Task: estimate the hybrid DFT (HSE06) result for epsilon-FeSi (+3% uniaxial strain parallel to [110]).
Answer: calculated minimum vertical band gap 1.503 eV, ΔE vs. the undeformed cell 12.41 meV atom⁻¹ and uniaxial stress (+ tensile, − compressive) 12.45 GPa
Experiment gives unstrained FeSi (cubic FeSi (B20), P213) a smallest direct gap of 0.07 eV (single crystal, 7 K, spectroscopic ellipsometry).

Q: What does HSE06+D3(BJ) give for CH7Ga3O [No. 2]?
A: The calculated minimum vertical band gap is 3.729 eV.

Q: What does hybrid DFT (HSE06) give for the (110) surface of ZnSe [P42/mnm] (12.1 Å film) (remark: doubtful: the cell's symmetry or starting geometry may have kept it from a lower structure)?
A: The calculated minimum vertical band gap is 0.683 eV.
In the lab, bulk ZnSe (zincblende, F-43m) shows a band gap of 2.67 eV.

Task: estimate the rev-vdW-DF2 result for BiSbOS2 [No. 46].
Answer: calculated minimum vertical band gap 1.287 eV

Q: What does DFT (r2SCAN) give for Au2HPS4 [No. 1] ((001) biaxial strain, ε = +2%)?
A: The calculated minimum vertical band gap is 2.545 eV.

Task: estimate the HSE12 result for Ca2SrNAs [No. 123] (in the SrCa2NSb lattice).
Answer: calculated minimum vertical band gap 1.280 eV

Q: What does EV93 give for CaB2O3F2 [No. 157]?
A: The calculated minimum vertical band gap is 7.338 eV.

Task: estimate the DFT-LDA result for the (010) surface of BeGeN2 [Pna21] (14.8 Å film).
Answer: calculated minimum vertical band gap 2.714 eV
When bulk BeGeN2 (Pmc21) is measured, the band gap is 4.9 eV (powder, diffuse reflectance).

Task: estimate the DFT (r2SCAN) result for the In3NP2(110) surface [No. 36] (thickness t = 11.5 Å).
Answer: calculated minimum vertical band gap 1.051 eV

Task: estimate the hybrid DFT (HSE06) result for cadmium thiogallate (Ga2CdS4).
Answer: calculated minimum vertical band gap 3.255 eV
Experiment gives it a smallest direct gap of 3.25 eV (thiogallate, 300 K, forbidden transition, optical).

Q: What does DFT-LDA give for C6Br4F8N2O6 [P-1]?
A: The calculated minimum vertical band gap is 2.888 eV.

Task: estimate the HISS result for Hg3Zn3Se2S4 [No. 8].
Answer: calculated minimum vertical band gap 1.808 eV, hole effective mass m_h* harmonically averaged over directions 0.351 mₑ, Hill shear modulus 25.49 GPa, Hill-averaged Young's modulus 68.00 GPa, Voigt-Reuss-Hill Poisson ratio ν_VRH 0.334 and polycrystalline longitudinal sound velocity 3.995 km s⁻¹